According to DFT (r2SCAN), PbAlIO6 (P312) has a r2SCAN gap without the coupling of 2.50 eV.

At the DFT (r2SCAN) level, NaCl-type ruthenium monohydride shows a reflectance (450 nm) of 70 %, a reflectance (550 nm) of 73 %, a reflectance (633 nm) of 72 % and a reflectance (650 nm) of 72 %.

According to DFT (r2SCAN), hexagonal BaGeTeO6 (P-6c2, No. 188) has an elastic constant (C11) of 226 GPa, an elastic constant (C12) of 109 GPa, an elastic constant (C13) of 52.9 GPa, an elastic constant (C33) of 131 GPa and an elastic constant (C44) of 34.0 GPa.

At the DFT (PBEsol) level, trigonal AlB2N3 (P3m1, No. 156) ([11-20] axis strained uniaxially by -0.5%) shows an energy relative to the unstrained cell of 0.305 meV/atom and a uniaxial stress, positive in tension of -2.535 GPa.

At the r2SCAN+rVV10 level, triclinic Pd(NH3)2(NO2)2 (P-1, No. 2) shows a nearest neighbours (N–H) of 1.02 Å, a nearest neighbours (O–N) of 1.23 Å and a nearest neighbours (Pd–N) of 2.01 Å.

According to SCAN, rhombohedral Na3LaCl6 (R3, No. 146) (remark: doubtful: it includes the strain energy of another functional's geometry) has a formation energy of -2.34 eV per atom.

According to DFT (r2SCAN), a disordered solid solution of Cu2SiSe1.875S1.125 (Cc, No. 9) has a mixing energy of 8.4 meV/atom, an interaction parameter of 0.072 eV per shared site, a density of 4.84 g/cm³ and a volume above Vegard's law of -0.1 %.

According to DFT (r2SCAN), monoclinic Lu2AlGaN4 (C2/m, No. 12) (remark: doubtful) has a mean electron effective mass of 0.36 electron masses.

According to DFT (r2SCAN), the (001) tetragonal LaNiRuSi2 surface (I-4m2, No. 119) (outermost layer La, subsurface Si) has a work function of 2.42 eV.

At the r2SCAN+rVV10 level, tetragonal BiMgO2F (P4mm, No. 99) (300 K) shows a lattice thermal conductivity of 7.6 W/(m K), an isotopically pure lattice thermal conductivity of 7.6 W/(m K), a lattice thermal conductivity in 100 nm grains of 4.3 W/(m K), a lattice thermal diffusivity of 3.2 mm²/s, an isochoric heat capacity of 2.40 MJ/(m³ K) and a heat capacity weighted anharmonic linewidth percent of frequency of 3.2.

According to r2SCAN+rVV10, a disordered solid solution of CuGa(Te1−xSex)2 (x = 0.625) (I-42d, No. 122) has a mixing energy of 17.8 meV/atom, an interaction parameter of 0.152 eV per shared site, a density of 5.80 g/cm³ and a volume above Vegard's law of 0.1 %.

According to DFT (r2SCAN), cubic Cs2SrNpO6 (Fm-3m, No. 225) has an electrons per atom (filled shells, O 2p) of 4.7 and a band centre from the Fermi level (filled shells, O 2p) of -1.79 eV.

At the v2-sregTM level, cubic VPt3 (Pm-3m, No. 221) shows a theoretical band gap of 0.00 eV.

At the DFT (r2SCAN) level, the (14-50) rhombohedral Tm6ReO12 surface (R-3, No. 148) (outermost layer Tm2O2 (out of Tm6ReO8), subsurface 2 O, Tm4ReO6 (out of Tm6ReO8) and 2 O) (remark: 4f moments left out) shows a moment within spheres of topmost atoms (Re) of 0.28 μB.

At the r2SCAN and HSE06 level, monoclinic Y2Cu2O5 (C2/m, No. 12) shows a highest polar longitudinal frequency of 723 cm-1.

According to DFT (r2SCAN), orthorhombic ZrSi2 (zirconium disilicide) (Pnma, No. 62) has a mean interband ε2 from 800 to 2500 nm of 39.

At the hybrid DFT (HSE06) level, orthorhombic LaGaOS2 (Pbcm, No. 57) shows a theoretical least direct gap of 3.08 eV and a theoretical band gap with spin-orbit coupling of 3.04 eV. In the lab, LaGaOS2 (Pbcm) shows a band gap of 3.0 eV (diffuse reflectance).

At the r2SCAN + SOC level, electrons in the conduction band of alpha-strontium phosphate shows a Seebeck coefficient at 600 K (doping 1e+18 per cm³) of -581 μV/K, a Seebeck coefficient at 600 K (doping 1e+19 per cm³) of -388 μV/K, a Seebeck coefficient at 600 K (doping 1e+20 per cm³) of -227 μV/K and a Seebeck coefficient at 600 K (doping 1e+21 per cm³) of -103 μV/K.

At the PBE0 level, Lu on Hf's site next to Si on Hf's site in monoclinic HfO2 (P21/c) shows a binding energy (positive if they attract) (Lu_Hf(-1) + Si_Hf(+1) → Lu_Hf–Si_Hf(0)) of 0.65 eV and a binding energy (positive if they attract) (Lu_Hf(-1) + Si_Hf(0) → Lu_Hf–Si_Hf(-1)) of 0.36 eV.

According to DFT (r2SCAN), LaP2 (P21/c) has an electron mass (at 24° from the normal to the bc plane) of 0.26 m_e, an electron mass (along b) of 0.43 m_e and an electron mass (at 5° from [10−1]) of 0.78 m_e.

At the r2SCAN, harmonic level, rhombohedral CuGeAsSe (R3m, No. 160) shows a top of the phonon spectrum by r2SCAN of 295 cm⁻¹, a lowest phonon among the waves that double the cell (negative if imaginary) by r2SCAN of 44 cm⁻¹, a ratio of the lowest phonon gap's upper edge to its lower (1 if there is no gap) by r2SCAN of 1.08, a root-mean-square displacement of Ge along one axis at 0 K by r2SCAN of 0.0417 Å, a mean frequency of Ge's vibrations by r2SCAN of 179 cm⁻¹ and a mean force constant of Ge by r2SCAN of 164 N/m.

According to DFT (r2SCAN), AgCrTiS4 (P2/m) has a distance to the next valence band of its spin of 0.00 eV.

At the DFT (r2SCAN) level, hexagonal Hf2Fe3Zn (P63/mmc, No. 194) shows a states at Fermi level with spin-orbit coupling of 0.53 per eV per atom and a cohesive energy with spin-orbit coupling of 4.76 eV/atom.

According to r2SCAN+rVV10, Fm-3m NbN(100) on R-3m KLaO2(0001) has a shortest distance across of 2.96 Å and an interface dipole of 1.45 eV.

According to RPA+ on r2SCAN's orbitals, S interstitial migration in zincblende boron nitride (doubly positive, unpaired electrons: 2) (remark: If the spin changes on the way, to 0 unpaired electrons, the barrier in r2SCAN could be as low as 4.10 eV; If the spin changes on the way, to 0 unpaired electrons, the barrier in HSE06 could be as low as 4.08 eV; The program warned of lost_moment; this method missed its lab check) has a migration barrier (in all three dimensions) of 4.80 eV.

According to hybrid DFT (HSE06), V_N in cubic Mg3N2 (magnesium nitride) (Ia-3, No. 206) (Wyck. 8a, frac. coords. 0 0 0) has a transition level above valence band (+3/+2) of 0.23 eV, a transition level below conduction band (+3/+2) of 2.52 eV, a transition level above valence band (+2/+1) of 0.93 eV, a transition level below conduction band (+2/+1) of 1.83 eV, a transition level above valence band (+1/0) of 2.72 eV and a transition level below conduction band (+1/0) of 0.03 eV.

At the DFT (r2SCAN) level, Ca2MgZn3 (R-3m) shows a field gradient Vzz (Ca) of 0.56 ×10²¹ V/m², a field gradient's asymmetry (Ca) of 0.00, a quadrupole coupling size (Ca) of 0.553 MHz, a highest NQR line (Ca) of 0.118 MHz, a field gradient Vzz (Mg) of -0.22 ×10²¹ V/m² and a field gradient's asymmetry (Mg) of 0.00.

At the DFT (r2SCAN) level, hexagonal AgSn (P63/mmc, No. 194) shows a mean Bader charge (Ag) of -0.32 e and a mean Bader charge (Sn) of 0.32 e.

According to hybrid DFT (HSE06), tetragonal CsKMg2As2 (P4mm, No. 99) has a theoretical least direct gap of 1.90 eV and a theoretical band gap with spin-orbit coupling of 1.71 eV.

According to r2SCAN+rVV10 shifted to the HSE06 gap, C4H12Cl4N2Pt (Cmce) has an onset of direct absorption at 1 per μm of 5.06 eV, a theoretical onset above band gap of 1.37 eV, an onset of direct absorption at 10 per μm of 5.30 eV, a direct absorption at 589 nm of 0.00 per μm and an efficiency of an ideal solar cell 0.5 μm thick by direct absorption of 0.0 %.

At the r2SCAN with HSE06 band edges level, Zn_Cu in enargite-type copper thiophosphate (Wyck. 2a, frac. coords. 0 0.15 0) shows a transition level above valence band (+1/0) of 1.69 eV, a transition level below conduction band (+1/0) of 0.55 eV, a transition level above valence band (0/-1) of 1.82 eV and a transition level below conduction band (0/-1) of 0.43 eV.

At the DFT (r2SCAN) level, orthorhombic Pt6CuAl5 (Immm, No. 71) shows a permittivity at 633 nm (ε1) of -1.5 and a permittivity at 633 nm (ε2) of 9.0.